First-principles data

formula  space group  method  remark  result  observed
Fe1 O3 Tc1  Pnma  r2SCAN+U  -  largest local moment 3.39 Bohr magnetons; μ_0M 0.00 T; magnetic energy difference ΔE = E_other − E_FM (lowest-energy other order) -129 meV per magnetic atom  -
Cd2 Co2 In3 Sc4  P2/m  r2SCAN meta-GGA  the magnetic order is undecided  largest local moment 1.26 Bohr magnetons; μ_0M 0.00 T; unsigned degree of spin polarisation at E_F 0.0 %; magnetic energy difference ΔE = E_other − E_FM (lowest-energy other order) 0.0 meV per magnetic atom  -
F6 K2 Mg1 Ni1  P4/mmm  r2SCAN+U  -  largest local moment 1.74 Bohr magnetons; μ_0M 0.00 T; magnetic energy difference ΔE = E_other − E_FM (lowest-energy other order) -50 meV per magnetic atom  -
CuUO4 (copper(II) uranate)  P2_1/c  r2SCAN meta-GGA  -  largest local moment 0.64 Bohr magnetons; μ_0M 0.00 T; magnetic energy difference ΔE = E_other − E_FM (lowest-energy other order) -7 meV per magnetic atom  -
Cr1 Cs2 Hg1 S4  I-4  DFT (PBE)  -  largest local moment 1.65 Bohr magnetons; μ_0M 0.09 T; magnetic energy difference ΔE = E_other − E_FM (lowest-energy other order) 3 meV per magnetic atom  -
Co2 Fe2 Sn1 Ti3  R-3m  DFT (PBEsol)  -  largest local moment 0.80 Bohr magnetons; μ_0M 0.21 T; unsigned degree of spin polarisation at E_F 24 %  -
Cl6 Li1 Mo1 V1  Fdd2  DFT (PBE)  -  largest local moment 2.25 Bohr magnetons; μ_0M 0.00 T  -
Co1 Mn1 Na2 O4  Imma  r2SCAN meta-GGA  -  largest local moment 2.63 Bohr magnetons; μ_0M 0.00 T; magnetic energy difference ΔE = E_other − E_FM (lowest-energy other order) -65 meV per magnetic atom  -
CsNiCl3 (caesium nickel chloride)  P6_3/mmc  HSE06 hybrid DFT  -  largest local moment 1.69 Bohr magnetons; μ_0M 0.00 T; magnetic energy difference ΔE = E_other − E_FM (lowest-energy other order) -4 meV per magnetic atom  ordered moment = 1.05 μB (for Ni, extrapolated to 0 K)
Gd1 Ge2 Ru2  I4/mmm  r2SCAN meta-GGA  -  largest local moment 7.11 Bohr magnetons; μ_0M 0.94 T; unsigned degree of spin polarisation at E_F 9 %; magnetic energy difference ΔE = E_other − E_FM (lowest-energy other order) 2 meV per magnetic atom  saturation moment per atom = 1.4 μB (in a saturating field, 2 K, vibrating-sample magnetometry)
Zn3NiO4  Cm  r2SCAN+U  -  largest local moment 1.64 Bohr magnetons; μ_0M 0.00 T; magnetic energy difference ΔE = E_other − E_FM (lowest-energy other order) -19.7 meV per magnetic atom  -
Co8 Ge3 In1 Mn4  Pm-3m  r2SCAN meta-GGA  -  largest local moment 3.29 Bohr magnetons; μ_0M 1.19 T; unsigned degree of spin polarisation at E_F 60 %; magnetic energy difference ΔE = E_other − E_FM (lowest-energy other order) 38 meV per magnetic atom  -